Computed values

r²SCAN predicts that Ti2MoRh [P4/mmm] has a permittivity at 633 nm (ε1) of -5.0 and a permittivity at 633 nm (ε2) of 29.

r2SCAN+SOC gives Au substituting for Al in tetragonal Pt₃Al [P4/mbm, tetragonal] (1/8 substitution) a density of states within about 0.4 eV of the Fermi level of 0.652 states/eV per atom.

PBEsol+DMFT gives TaTi₂Se₆ [C2/m, monoclinic] a largest lasting moment of a d shell in the paramagnet of 0.120 μB, a largest instantaneous moment of a d shell of 1.495 μB and a mass enhancement of the quasiparticles of 1.092.

r²SCAN gives Pt3Si [P21/m] a resistivity times mean free path along worst axis of 20.1 ×10⁻¹⁶ Ω m².

HSE06+D3 predicts that β-GaS [P6₃/mmc, hexagonal] has a net moment of 0.00 μB/atom.

r²SCAN gives Pt2Ga2Al [P-3m1] a states at the Fermi level per eV per atom of its element (Pt 5d) of 0.12, a states at the Fermi level per eV per atom of its element (Ga 4s) of 0.046, a states at the Fermi level per eV per atom of its element (Ga 4p) of 0.14 and a states at the Fermi level per eV per atom of its element (Al 3p) of 0.16.

HSE06 gives ScOBr [P213] a calculated least direct gap of 5.43 eV.

r2SCAN+rVV10 with HSE06 band edges predicts that interstitial Se in NaCl-type SrSe (under the most favorable growth conditions for the defect) has a formation energy with Fermi level at valence band top (charge +2) of 1.36 eV, a formation energy with Fermi level at valence band top (charge +1) of 1.52 eV, a formation energy with Fermi level at valence band top (charge 0) of 1.88 eV and a formation energy with Fermi level at valence band top (charge -2) of 7.83 eV.

r2SCAN+rVV10 gives BiAsSe [Pnma, orthorhombic] (calculated at 300 K) a frequency below which heat is carried in 100 nm grains (50%) of 55 cm-1 and a frequency below which heat is carried in 100 nm grains (90%) of 207 cm-1.

r²SCAN gives ZrFeSn [P6̄2m, hexagonal] a volume of 18.2 Å³/atom.

r2SCAN+rVV10 gives Mg₃O₂Se [Imm2, orthorhombic] a net moment of 0.00 μB/atom.

PBEsol gives In [I4/mmm, tetragonal] a net moment of 0.00 μB/atom.

a hybrid's calculation of manganese's light (HSE06 ΔSCF on r2SCAN+U's structure, scaled to measurement) predicts that ordered Mg₀.₅Cd₀.₅S [P4̄m2, tetragonal] has an energy of Mn²⁺'s emission of 2.166 eV.

r²SCAN predicts that Ca₂Au₄Ga₃Sn [P4̄m2, tetragonal] has a mean Bader charge (Ca) of 1.47 e, a mean Bader charge (Au) of -1.08 e, a mean Bader charge (Ga) of 0.35 e and a mean Bader charge (Sn) of 0.35 e.

r2SCAN with HSE06 band edges gives Mo substituting for As in α-quartz-type GaAsO₄ (under the most favorable growth conditions for the defect) (remark: further charges may be stable) a formation energy with Fermi level at valence band top (charge +1) of -2.84 eV, a formation energy with Fermi level at valence band top (charge 0) of 1.59 eV and a formation energy with Fermi level at valence band top (charge -1) of 6.00 eV.

r2SCAN+rVV10 gives Hg2ZrS2 [P-3m1] an electron mass (in the ab plane) of 0.32 m_e and an electron mass (along c) of 1.8 m_e.

r²SCAN gives InAlRuO₆ [P3̄1c, trigonal] a mean phonon frequency (In) of 151 cm-1, a mean phonon frequency (Al) of 387 cm-1, a mean phonon frequency (Ru) of 271 cm-1 and a mean phonon frequency (O) of 461 cm-1.

HSE06 gives Cs₂K₅O₂Br₃ [I4/mmm, tetragonal] a calculated band gap of 2.41 eV.

r2SCAN + SOC predicts that holes in ErAgSi [P6̄2m, hexagonal] (remark: The undoped crystal's own electrons and holes change the coefficient by 10 μV/K or more up to 10²¹ per cm³ at 300 K, up to 10²¹ at 600 K and up to 10²¹ at 900 K, and the second set's often at heavier doping and lower temperature too. Those values, of which some even have their sign reversed, hang on the overlap, and on giving electrons and holes the same relaxation time. r2SCAN can close a real gap. In the DFT code and without spin-orbit coupling, HSE06 gives these bands no gap) has a highest power factor over relaxation time (300 K) of 4.3 ×10¹⁰ W/(m K² s), a highest power factor over relaxation time (600 K) of 9.8 ×10¹⁰ W/(m K² s) and a highest power factor over relaxation time (900 K) of 14 ×10¹⁰ W/(m K² s).

r²SCAN predicts that SrAuZn₃ [I4mm, tetragonal] has a volume of 20.5 Å³/atom.

r²SCAN gives RuP₃O₉ [C2/c, monoclinic] a nearest neighbours (P–O) of 1.49 Å and a nearest neighbours (Ru–O) of 2.01 Å.

r²SCAN gives RhIrO4 [Cmmm] a bulk modulus of 277 GPa.

r²SCAN gives HfCo₆Zn₆ [Immm, orthorhombic] a states at the Fermi level per eV per atom of its element (Hf 5d) of 0.95, a states at the Fermi level per eV per atom of its element (Co 3d) of 0.43 and a states at the Fermi level per eV per atom of its element (Zn 3d) of 0.009.

PBEsol gives Zr₆Cr₃Ir₂Pd [Cmmm, orthorhombic] a lowest optical phonon at the zone centre (negative if imaginary) of 84.84 cm⁻¹.

N12 gives Ga₅AlAs₄Sb₂ [P3m1, trigonal] ((0001) in-plane biaxial strain of -1.2%) a volume of 24.0 Å³/atom.

r²SCAN gives Zn₃Al₂S₆ [C2, monoclinic] a shear modulus of 33 GPa and a Young's modulus of 84 GPa.

r2SCAN+rVV10 predicts that Fr₂SiSe₄ [C2/m, monoclinic] has an electrons per atom (filled shells, Si 3p) of 2.3, an electrons per atom (filled shells, Se 4p) of 4.6 and a band centre from the valence band top (filled shells, Se 4p) of -1.81 eV.

r2SCAN+rVV10 and r2SCAN predicts that YAsTe [Pnma, orthorhombic] has an electron Frohlich coupling of 0.158, an electron polaron binding of 3.4 meV, an electron polaron mass of 0.18 m_e and a mean longitudinal polar phonon of 22 meV.

r²SCAN predicts that LaFeSi [P4/nmm] has a volume of 20.7 Å³/atom.

a dielectric-dependent hybrid + SOC predicts that β-Ga2O3/β-Al1.25Ga0.75O3 on β-Al0.25Ga1.75O3(001) (remark: this method failed a lab check: barrier for holes) has a hole barrier from the first layer into the second of 0.194 eV.

r²SCAN predicts that Sr₄CaCr₂O₆S₂ [P4̄m2, tetragonal] has a mean electron mass of 2.50 m_e.

PBEsol+SOC gives SrMnP [P4/nmm, tetragonal] (external pressure of 4.5 GPa) a density of states within about 0.2 eV of the Fermi level of 0.606 states/eV per atom, a largest spin moment on one atom of 1.552 μB and a largest orbital moment on one atom, in size of 0.021 μB.